Computed values

GaLaMg2N (Cmcm) by DFT-r2SCAN => permittivity at 633 nm (ε1) 1.8, permittivity at 633 nm (ε2) 14
In2Se5 (C2/m) by r2SCAN+rVV10 => energy above hull 55 meV/atom, cohesive energy 3.11 eV/atom, density 5.44 g/cm³
rhombohedral GaLaO3, holes by r2SCAN + SOC => Seebeck coefficient at 900 K (doping 1e+18 per cm³) 870 μV/K, Seebeck coefficient at 900 K (doping 1e+19 per cm³) 672 μV/K, Seebeck coefficient at 900 K (doping 1e+20 per cm³) 474 μV/K, Seebeck coefficient at 900 K (doping 1e+21 per cm³) 277 μV/K
Ga2GeTe4 (I-4) by r2SCAN+rVV10 (remark: elastically unstable) => density 5.20 g/cm³
Ag5S6Sr2Y (C2/m), yttrium-site vacancy (V_{Y}) by r2SCAN with HSE06 band edges (remark: further charges may be stable) => zero phonon line (electron capture at charge +1) 1.43 eV, relaxation energy (electron capture at charge +1) 1.61 eV, mean phonon energy (electron capture at charge +1) 20 meV, lower bound on the Huang Rhys factor (electron capture at charge +1) 81.1, classical barrier to nonradiative capture (electron capture at charge +1) 0.00 eV
Au2GaNiO6 (C2/c) by r2SCAN+U => highest phonon frequency 752 cm-1, mean phonon frequency 373 cm-1, Debye temperature of the mean phonon frequency 715 K, widest phonon gap 44 cm-1, zero point energy 69.3 meV/atom, isochoric specific heat at 298 K 0.301 J/(g K)
ordered Ba0.5Sr0.5Al2 (Imm2) by PET-OMat-S (machine-learned potential) => lowest optical phonon at the zone centre (negative if imaginary) 79.63 cm⁻¹
Mg4Rh7P6 (Im-3m), (110) surface, ending in half a plane of Rh over 2 P and, on the other side, ending in half a plane of Rh over Mg2RhP2 by DFT-r2SCAN => mean surface energy 1.66 J/m², mean tensile surface stress averaged over directions 1.3 N/m
Ca2MgO6Ru (P2_1/c) by DFT-r2SCAN => rms displacement along one axis at 298 K (Ca) 0.086 Å, rms displacement along one axis at 298 K (Mg) 0.069 Å, rms displacement along one axis at 298 K (Ru) 0.056 Å, rms displacement along one axis at 298 K (O) 0.082 Å
BeO, interstitial boron (B_{i}) diffusion, wurtzite, singly negative by RPA+ on r2SCAN's orbitals (remark: this method missed its lab check) => migration barrier (within the (0 0 1) plane) 1.05 eV
FeRbSe2 (C2/c), -0.8% equibiaxial strain in (010) by DFT-PBEsol => highest zone-centre vibration of the computed cell 320.2 cm⁻¹, largest spin moment on one atom 2.711 μB, energy relative to the unstrained cell 0.653 meV/atom, mean in-plane stress, positive in tension -0.481 GPa [experiment: unstrained FeRbSe2 (C2/c): ordered moment 2.66 μB (for Fe, moment perpendicular to chain)]
O25P6Sn5 (R-3) by DFT-r2SCAN => energy above hull 58 meV/atom, cohesive energy 5.11 eV/atom, density 3.66 g/cm³, formation energy with spin-orbit coupling -2.115 eV/atom
Cu3PS4 (P-43m) by DFT-r2SCAN => formation energy -0.33 eV per atom
BiCa2Na3O6 (Fddd), T = 300 K by DFT-r2SCAN => lattice thermal conductivity 3.9 W/(m K), isotopically pure lattice thermal conductivity 3.9 W/(m K), lattice thermal conductivity in 100 nm grains 2.5 W/(m K), lattice thermal diffusivity 1.5 mm²/s, isochoric heat capacity 2.61 MJ/(m³ K), heat capacity weighted anharmonic linewidth percent of frequency 2.1
Cl2Cu (I4_1/a) by DFT-r2SCAN => volume 22.0 Å³ per atom [experiment: Cl2Cu (C2/m): volume 21.92 Å³/atom (diffraction)]
Al4CuMn3 (Pmmm), -2.4% equibiaxial strain in (001) by PBEsol+DMFT => largest lasting moment of a d shell in the paramagnet 1.885 μB, largest instantaneous moment of a d shell 2.503 μB, mass enhancement of the quasiparticles 3.456